Ga7S10 [R32] by DFT (r2SCAN) -> K/μ 1.21, longitudinal wave speed c_L 4.04 km s⁻¹, transverse sound velocity 2.54 km s⁻¹, average elastic wave velocity v_m 2.79 km s⁻¹, Debye temperature T_D 294 K, glass limit of κ_lat 0.63 W/mK
Zn3TeO6 [C2/c] by DFT (r2SCAN) -> K/μ 2.50, longitudinal wave speed c_L 5.84 km s⁻¹, transverse sound velocity 2.98 km s⁻¹, average elastic wave velocity v_m 3.34 km s⁻¹, Debye temperature T_D 443 K, glass limit of κ_lat 1.3 W/mK
CoF2 [Pbcn, No. 60] by r²SCAN+U -> K/μ 2.95, longitudinal wave speed c_L 5.78 km s⁻¹, transverse sound velocity 2.79 km s⁻¹, average elastic wave velocity v_m 3.14 km s⁻¹, Debye temperature T_D 413 K, glass limit of κ_lat 1.2 W/mK [measured: CoF2 (P42/mnm): Debye temperature 428 K (from elastic constants); CoF2 (rutile, P42/mnm): longitudinal speed of sound 5.44 km/s (polycrystal), transverse speed of sound 2.92 km/s (polycrystal)]
Zr2PdGa8 [P4/mmm, No. 123] by DFT (r2SCAN) (remark: metallic, and in good metals electrons carry most of the heat) -> K/μ 2.58, longitudinal wave speed c_L 4.65 km s⁻¹, transverse sound velocity 2.35 km s⁻¹, average elastic wave velocity v_m 2.63 km s⁻¹, Debye temperature T_D 304 K, glass limit of κ_lat 0.78 W/mK
SrTa2S6 [C2/m, No. 12] by r²SCAN+rVV10 -> K/μ 2.49, longitudinal wave speed c_L 3.95 km s⁻¹, transverse sound velocity 2.02 km s⁻¹, average elastic wave velocity v_m 2.26 km s⁻¹, Debye temperature T_D 229 K, glass limit of κ_lat 0.52 W/mK
C6H18N2O10Te2V2 [P2_1/c, No. 14] by r²SCAN+U+rVV10 -> K/μ 1.84, longitudinal wave speed c_L 4.03 km s⁻¹, transverse sound velocity 2.26 km s⁻¹, average elastic wave velocity v_m 2.52 km s⁻¹, Debye temperature T_D 357 K, glass limit of κ_lat 1.1 W/mK
Cu2Au8In [C2/m] by DFT (r2SCAN) (remark: metallic, and in good metals electrons carry most of the heat) -> K/μ 6.42, longitudinal wave speed c_L 3.22 km s⁻¹, transverse sound velocity 1.16 km s⁻¹, average elastic wave velocity v_m 1.31 km s⁻¹, Debye temperature T_D 153 K, glass limit of κ_lat 0.47 W/mK
Sr2Ir2CuSi3 [Amm2, No. 38] by DFT (r2SCAN) (remark: metallic, and in good metals electrons carry most of the heat) -> K/μ 1.64, longitudinal wave speed c_L 5.10 km s⁻¹, transverse sound velocity 2.95 km s⁻¹, average elastic wave velocity v_m 3.28 km s⁻¹, Debye temperature T_D 366 K, glass limit of κ_lat 0.86 W/mK
VMnRu2 [Fm-3m, No. 225] by DFT (r2SCAN) (remark: metallic, and in good metals electrons carry most of the heat) -> K/μ 2.16, longitudinal wave speed c_L 6.37 km s⁻¹, transverse sound velocity 3.41 km s⁻¹, average elastic wave velocity v_m 3.81 km s⁻¹, Debye temperature T_D 477 K, glass limit of κ_lat 1.3 W/mK
C14H13CoNO7 [P-1] by r²SCAN+rVV10 -> K/μ 3.11, longitudinal wave speed c_L 3.90 km s⁻¹, transverse sound velocity 1.85 km s⁻¹, average elastic wave velocity v_m 2.08 km s⁻¹, Debye temperature T_D 298 K, glass limit of κ_lat 0.98 W/mK
FeB-type YPt [Pnma, No. 62] by DFT (r2SCAN) (remark: metallic, and in good metals electrons carry most of the heat) -> K/μ 3.18, longitudinal wave speed c_L 3.84 km s⁻¹, transverse sound velocity 1.81 km s⁻¹, average elastic wave velocity v_m 2.03 km s⁻¹, Debye temperature T_D 216 K, glass limit of κ_lat 0.53 W/mK
Co3Cr3Te2O16 [Cm] by r²SCAN+U -> K/μ 1.66, longitudinal wave speed c_L 6.63 km s⁻¹, transverse sound velocity 3.83 km s⁻¹, average elastic wave velocity v_m 4.25 km s⁻¹, Debye temperature T_D 574 K, glass limit of κ_lat 1.6 W/mK
Ti8PdSi2Sb4 [I-42m] by DFT (r2SCAN) (remark: metallic, and in good metals electrons carry most of the heat) -> K/μ 1.94, longitudinal wave speed c_L 5.54 km s⁻¹, transverse sound velocity 3.06 km s⁻¹, average elastic wave velocity v_m 3.41 km s⁻¹, Debye temperature T_D 390 K, glass limit of κ_lat 0.96 W/mK
MnZr2S4 [C2/m, No. 12] by DFT (r2SCAN) (remark: metallic, and in good metals electrons carry most of the heat) -> K/μ 1.63, longitudinal wave speed c_L 5.45 km s⁻¹, transverse sound velocity 3.17 km s⁻¹, average elastic wave velocity v_m 3.51 km s⁻¹, Debye temperature T_D 388 K, glass limit of κ_lat 0.90 W/mK
La9Sn3N2 [P-3m1, No. 164] by DFT (r2SCAN) (remark: metallic, and in good metals electrons carry most of the heat) -> K/μ 2.51, longitudinal wave speed c_L 3.49 km s⁻¹, transverse sound velocity 1.78 km s⁻¹, average elastic wave velocity v_m 1.99 km s⁻¹, Debye temperature T_D 194 K, glass limit of κ_lat 0.42 W/mK
Mg14ZnCrO16 [Pmmm] by r²SCAN+U -> K/μ 1.39, longitudinal wave speed c_L 9.13 km s⁻¹, transverse sound velocity 5.53 km s⁻¹, average elastic wave velocity v_m 6.11 km s⁻¹, Debye temperature T_D 862 K, glass limit of κ_lat 2.5 W/mK
KTiS2 [R-3m, No. 166] by DFT (r2SCAN) -> K/μ 1.53, longitudinal wave speed c_L 6.07 km s⁻¹, transverse sound velocity 3.59 km s⁻¹, average elastic wave velocity v_m 3.98 km s⁻¹, Debye temperature T_D 429 K, glass limit of κ_lat 0.97 W/mK
C14H8Mn2N12W [P-1, No. 2] by r²SCAN+rVV10 -> K/μ 1.88, longitudinal wave speed c_L 4.03 km s⁻¹, transverse sound velocity 2.25 km s⁻¹, average elastic wave velocity v_m 2.50 km s⁻¹, Debye temperature T_D 318 K, glass limit of κ_lat 0.86 W/mK
La2SiO4(CN2) [P2_1/c, No. 14] by DFT (r2SCAN) -> K/μ 2.17, longitudinal wave speed c_L 5.50 km s⁻¹, transverse sound velocity 2.94 km s⁻¹, average elastic wave velocity v_m 3.28 km s⁻¹, Debye temperature T_D 411 K, glass limit of κ_lat 1.1 W/mK
TiVIr2 [Cmcm] by DFT (r2SCAN) (remark: metallic, and in good metals electrons carry most of the heat) -> K/μ 2.20, longitudinal wave speed c_L 5.39 km s⁻¹, transverse sound velocity 2.87 km s⁻¹, average elastic wave velocity v_m 3.20 km s⁻¹, Debye temperature T_D 393 K, glass limit of κ_lat 1.0 W/mK
CeRuSi [P4/nmm] by DFT (r2SCAN) (remark: metallic, and in good metals electrons carry most of the heat) -> K/μ 1.63, longitudinal wave speed c_L 4.47 km s⁻¹, transverse sound velocity 2.60 km s⁻¹, average elastic wave velocity v_m 2.88 km s⁻¹, Debye temperature T_D 314 K, glass limit of κ_lat 0.72 W/mK
Ca2HfTiO6 [P2_1/c, No. 14] by DFT (r2SCAN) -> K/μ 1.72, longitudinal wave speed c_L 7.54 km s⁻¹, transverse sound velocity 4.32 km s⁻¹, average elastic wave velocity v_m 4.80 km s⁻¹, Debye temperature T_D 625 K, glass limit of κ_lat 1.7 W/mK
V2O3 [P1, No. 1] by r²SCAN+U -> K/μ 2.25, longitudinal wave speed c_L 8.22 km s⁻¹, transverse sound velocity 4.34 km s⁻¹, average elastic wave velocity v_m 4.85 km s⁻¹, Debye temperature T_D 678 K, glass limit of κ_lat 2.1 W/mK [measured: V2O3 (phase not stated): Debye temperature 585 K (0.4 to 30 K, calorimetric, low-temperature phase range); V2O3 (α-Al2O3 type (trigonal), R-3c): longitudinal speed of sound 7.517 km/s (single crystal, 273 K, Hill average, ultrasonic pulse), transverse speed of sound 4.058 km/s (single crystal, 273 K, Hill average, ultrasonic pulse)]
La2NiSi [P2_1/m, No. 11] by DFT (r2SCAN) (remark: metallic, and in good metals electrons carry most of the heat) -> K/μ 3.28, longitudinal wave speed c_L 3.36 km s⁻¹, transverse sound velocity 1.56 km s⁻¹, average elastic wave velocity v_m 1.76 km s⁻¹, Debye temperature T_D 179 K, glass limit of κ_lat 0.42 W/mK
Ti2Mn3Ge [P63/mmc] by DFT (r2SCAN) (remark: metallic, and in good metals electrons carry most of the heat) -> K/μ 1.04, longitudinal wave speed c_L 5.79 km s⁻¹, transverse sound velocity 3.76 km s⁻¹, average elastic wave velocity v_m 4.13 km s⁻¹, Debye temperature T_D 508 K, glass limit of κ_lat 1.3 W/mK
Hf8Pd3In [P4/mmm, No. 123] by DFT (r2SCAN) (remark: metallic, and in good metals electrons carry most of the heat) -> K/μ 2.56, longitudinal wave speed c_L 3.94 km s⁻¹, transverse sound velocity 2.00 km s⁻¹, average elastic wave velocity v_m 2.24 km s⁻¹, Debye temperature T_D 246 K, glass limit of κ_lat 0.60 W/mK
Tl4CdV5O15Cl [P4, No. 75] by DFT (r2SCAN) -> K/μ 2.09, longitudinal wave speed c_L 3.37 km s⁻¹, transverse sound velocity 1.82 km s⁻¹, average elastic wave velocity v_m 2.03 km s⁻¹, Debye temperature T_D 233 K, glass limit of κ_lat 0.58 W/mK
CdP2 [P21/c] by DFT (r2SCAN) -> K/μ 2.11, longitudinal wave speed c_L 4.87 km s⁻¹, transverse sound velocity 2.62 km s⁻¹, average elastic wave velocity v_m 2.93 km s⁻¹, Debye temperature T_D 304 K, glass limit of κ_lat 0.69 W/mK
Sr3Ga2P4 [Pnnm, No. 58] by r²SCAN+rVV10 -> K/μ 1.53, longitudinal wave speed c_L 4.98 km s⁻¹, transverse sound velocity 2.94 km s⁻¹, average elastic wave velocity v_m 3.26 km s⁻¹, Debye temperature T_D 333 K, glass limit of κ_lat 0.71 W/mK
NaMn7O12 [Im-3] by r²SCAN+U (remark: metallic, and in good metals electrons carry most of the heat) -> K/μ 2.39, longitudinal wave speed c_L 7.86 km s⁻¹, transverse sound velocity 4.07 km s⁻¹, average elastic wave velocity v_m 4.56 km s⁻¹, Debye temperature T_D 634 K, glass limit of κ_lat 1.9 W/mK
CsWCl6 [C2/c, No. 15] by r²SCAN+U+rVV10 -> K/μ 1.80, longitudinal wave speed c_L 2.55 km s⁻¹, transverse sound velocity 1.44 km s⁻¹, average elastic wave velocity v_m 1.60 km s⁻¹, Debye temperature T_D 157 K, glass limit of κ_lat 0.33 W/mK
ScOsB2 [Pnma] by DFT (r2SCAN) (remark: metallic, and in good metals electrons carry most of the heat) -> K/μ 1.73, longitudinal wave speed c_L 6.71 km s⁻¹, transverse sound velocity 3.84 km s⁻¹, average elastic wave velocity v_m 4.26 km s⁻¹, Debye temperature T_D 566 K, glass limit of κ_lat 1.6 W/mK